Computed values

* fluorite CdF₂, at 2.5 gigapascals: PBEsol frequency of the lowest Γ-point optical mode (negative values denote imaginary frequencies) 237.8 cm^-1, linear CTE α_avg (300 K) 15.40 ppm/K, macroscopic Grüneisen parameter at room temperature 1.960, C_P(T = 300 K) 68.43 J/(mol K), entropy at 298.15 K 80.43 J/(mol K) [expt.: CdF2 (Fm-3m) at ambient pressure: linear thermal expansion coefficient 21.3 10⁻⁶/K (295 K, X-ray diffraction), Grüneisen parameter 2.45, standard entropy 77.4 J/(mol K) (single crystal, 298 K); CdF2 (fluorite, Fm-3m) at ambient pressure: heat capacity 66.99 J/(mol K) (295 K)]
* KPd₃P₄ in No. 191, temperature: 300: PET-OMAD, anharmonic (SCPH), at 300 K (on a structure that the potential relaxed and DFT didn't) mean atomic volume at room temperature by SCPH with a machine-learned force field (MLFF) 21.95 Å³/atom, MLP-based SCPH phonon entropy S_ph at room temperature 270.4 J/(mol K)
* NbRuSb in No. 216: r²SCAN+rVV10, harmonic S_vib(298 K, r2SCAN) 90.6 J/(mol K), lowest r2SCAN phonon frequency at zone-boundary points q = G/2 (negative if imaginary) 109 cm^-1, highest Γ-point phonon frequency without LO-TO splitting (r2SCAN) 233 cm^-1, average phonon frequency (r2SCAN) 185 cm^-1, phonon zero-point energy computed with the r2SCAN functional 34.3 meV per atom, r2SCAN first phonon gap ω_top/ω_bottom (no gap = 1) 1
* CaPtN in P42/mmc: PBEsol, harmonic, at constant volume PBEsol harmonic phonon heat capacity C_V at 298 K 62.7 J/(mol K)
* LiB₂O₃F in No. 146, element: F: r²SCAN, harmonic, at constant volume r2SCAN harmonic phonon heat capacity at 298 K 95.2 J/(mol K)
* Mg₅Al₃ in No. 38: PBEsol linear CTE α_avg (300 K) 22.59 ppm/K, macroscopic Grüneisen parameter at room temperature 1.744, C_P(T = 300 K) 194.64 J/(mol K), entropy at 298.15 K 241.60 J/(mol K)
* CaAl2Si2-type BaCd2As2 in P-3m1: PBEsol entropy at 298.15 K 214.45 J/(mol K)
* Sn2SbSe2I3 in Cmc21: a learned potential, harmonic, on a structure that the potential relaxed and DFT didn't upper-to-lower edge frequency ratio of the lowest phonon band gap (machine-learning potential, 1 if no gap) 1.15, vibrational zero-point energy calculated with a machine learning force field 17.5 meV per atom, MLIP vibrational entropy S_vib at 298 K 393.6 J/(mol K)
* c-BAs: PET-OMAD-S (machine-learned potential) linear CTE α_avg (300 K) 3.885 ppm/K, macroscopic Grüneisen parameter at room temperature 0.738, C_P(T = 300 K) 34.82 J/(mol K), entropy at 298.15 K 32.66 J/(mol K) [expt.: linear thermal expansion coefficient 4.2 10⁻⁶/K (zinc blende, 300 to 773 K, powder XRD), Grüneisen parameter 0.84 (300 K, from measured expansion), heat capacity 31.4 J/(mol K) (zincblende, 300 K), standard entropy 31.5 J/(mol K) (298 K)]
* Ba2Au3Ge5 in Ibam: a learned potential, quasi-harmonic to first order, at constant pressure, on a structure that the potential relaxed and DFT didn't heat capacity at constant pressure at 300 K by a learned potential 250 J/(mol K)
* Nb in Im-3m: PET-OMAD-S (machine-learned potential) linear CTE α_avg (300 K) 8.308 ppm/K, macroscopic Grüneisen parameter at room temperature 1.617, C_P(T = 300 K) 24.30 J/(mol K), entropy at 298.15 K 37.38 J/(mol K) [expt.: linear thermal expansion coefficient 7.31 10⁻⁶/K (bcc, 291 to 573 K), Grüneisen parameter 1.68 (at normal volume (V/V0 = 1)), heat capacity 25.3 J/(mol K) (annealed), standard entropy 36.5 J/(mol K) (298 K)]
* CsSrBi in No. 129, element: Cs: r²SCAN+rVV10, harmonic r2SCAN first phonon gap ω_top/ω_bottom (no gap = 1) 1, phonon zero-point energy computed with the r2SCAN functional 12.7 meV per atom, S_vib(298 K, r2SCAN) 169.2 J/(mol K), r2SCAN harmonic phonon heat capacity at 298 K 74.1 J/(mol K), Cs phonon band center from r2SCAN 42 cm^-1, RMS displacement of Cs along one axis at 298 K (r2SCAN+rVV10) 0.212 Å